First-principles data

[r2SCAN+rVV10] K2PdBi2 (space group Cmcm): density = 6.00 g/cm³, formation energy ΔE_cp relative to the most competing phases = -10 meV atom⁻¹, cohesive energy = 2.73 eV atom⁻¹
[DFT-r2SCAN] FeKAs₂ (space group Cm): density = 4.19 g/cm³, cohesive energy = 3.18 eV atom⁻¹, density of states at the Fermi level = 0.215 per eV per atom
[DFT-r2SCAN] rhombohedral Sb (space group R-3m), +0.5% uniaxial strain along [1-100] (remark: doubtful): DOS within ~0.2 eV of E_F = 0.080 states/eV per atom
[Stillinger-Weber (force field)] CdHgSe2 (space group P-4m2): volume per atom = 27.9 Å³ per atom
[DFT-r2SCAN] L12 ScPt3 (space group Pm-3m): density = 16.63 g/cm³, cohesive energy = 6.39 eV atom⁻¹, density of states at the Fermi level = 0.73 per eV per atom
[DFT-HSE06] pyrite-type MgSe2 (space group Pa-3): theoretical direct band gap = 2.87 eV
[DFT-r2SCAN] VScS₂Se₂ (space group P3m1), N_S (next to 3 V), 1 in 8: DOS within ~0.4 eV of E_F = 0.400 states/eV per atom, DOS spin polarization near E_F = 11.11 %, net magnetic moment of the simulation cell (spin only) = 3.057 Bohr magnetons, maximum local spin moment = 0.761 Bohr magnetons
[DFT-r2SCAN] V3Co2P (space group Fd-3m): volume per atom = 11.9 Å³ per atom
[r2SCAN+rVV10] NiK₂Se₂ (space group Immm): formation energy ΔE_cp relative to the most competing phases = -10 meV atom⁻¹
[DFT-PBEsol] AlAuTe₂ (space group Cm): DOS within ~0.4 eV of E_F = 0.222 states/eV per atom
[DFT-r2SCAN] As (space group Pm-3m): formation energy per atom = 0.16 eV atom⁻¹ [experimental value: As (yellow): formation enthalpy = 15 kJ/mol (298 K)]
[r2SCAN+D4] GeH₃Cl (space group Cmc2₁): volume per atom = 16.1 Å³ per atom
[DFT-r2SCAN] HgCdSTe (space group R3m), Al_Cd, 1 in 7 (remark: doubtful): energy of substitution = -0.47 eV
[HSE06@PBE] Ga₂SeS, 2D slab, two layers, turned 180°, S over a hollow: theoretical smallest valence-to-conduction band gap at the same k-point = 2.524 eV
[DFT-r2SCAN] SmCuZnAs2 (space group P3m1): volume per atom = 20.0 Å³ per atom
[DFT-r2SCAN] PtLi (space group P-6m2) (remark: doubtful): DOS within ~0.2 eV of E_F = 0.285 states/eV per atom
[DFT-r2SCAN] PdIn2Te3 (space group R-3m): formation energy per atom = -0.31 eV atom⁻¹
[DFT-r2SCAN] Be₂PtRu (space group Fm-3m): density = 11.96 g/cm³, cohesive energy = 5.42 eV atom⁻¹, density of states at the Fermi level = 0.65 per eV per atom
[DFT-HSE06] Al₂InSbAs₂ (space group I-4m2): theoretical smallest valence-to-conduction band gap at the same k-point = 1.455 eV
[r2SCAN+U] ZnNiAl4O8 (space group F-43m): density = 4.52 g/cm³, formation energy ΔE_cp relative to the most competing phases = 31 meV atom⁻¹
[r2SCAN+rVV10] CuFeO₅P (space group C2/c): largest atomic magnetic moment = 3.90 Bohr magnetons, J_s = 0.00 T, energy by which FM order is favored over the best competing order = -87.2 meV per magnetic atom
[r2SCAN+rVV10] Sn2I3Br (space group R-3m): theoretical Kane energy E_P of the lowest direct interband transition = 0.50 eV, theoretical energy of the absorption threshold above the fundamental gap = 0.51 eV
[DFT-PBEsol] Zn₃Sr₂ (space group Immm): net magnetization = 0.00 μB per atom
[DFT (LDA)] B4 MgSe, at 1.5 GPa: volume per atom = 24.6 Å³ per atom
[DFT-r2SCAN] LiAsF₆ (space group Fm-3m): high-frequency dielectric constant ε_∞ = 1.86, lowest zone-center optical phonon frequency = -43 cm-1, maximum zone-center phonon frequency with LO-TO splitting = 747 cm-1
[PBEsol with the coupling to phonons] In₅IrAc (space group P4/mmm): Sommerfeld coefficient = 7.32 mJ/(mol K²)
[DFT-r2SCAN] Ga3N2As (space group P3m1), O substituting for N (site 1 of 2), 1 in 8: DOS within ~0.4 eV of E_F = 0.138 states/eV per atom
[DFT-HSE06] BaPS₃ (space group P2₁/c): theoretical direct band gap = 4.27 eV [experimental value: band gap = 4.3 eV (powder, 295 K, UV-vis diffuse reflectance)]
[rSCAN] InAlLa₆N₂ (space group Fm-3m) (remark: doubtful: it includes the strain energy of another functional's geometry): formation energy per atom = -0.98 eV atom⁻¹
[PET-OMAD-S (machine-learned potential)] wulfenite (MoPbO₄) (space group I4₁/a): polycrystalline shear modulus in the Voigt-Reuss-Hill approximation = 24.66 GPa, Young's modulus (Voigt–Reuss–Hill average) = 66.18 GPa, C11 = 107.0 GPa, C12 = 66.93 GPa, C13 = 49.91 GPa, C33 = 88.76 GPa [experimental value: shear modulus = 25 GPa (wulfenite, single crystal, 298 K, isotropic average), Young's modulus = 66 GPa, C11 = 109 GPa (ultrasound velocities), C12 = 68.3 GPa (single crystal), C13 = 52.8 GPa (single crystal), C33 = 92 GPa (ultrasound velocities)]
[HSE06@PBE] zinc-blende AlP (space group F-43m): theoretical smallest valence-to-conduction band gap at the same k-point = 4.158 eV [experimental value: smallest direct gap = 3.6 eV (298 K)]
[DFT-PBE] α-Ti (space group P6₃/mmc), -0.8% biaxial strain in the (0001) plane: volume per atom = 17.2 Å³ per atom [experimental value: unstrained Ti (P63/mmc): volume = 17.66 Å³/atom (diffraction)]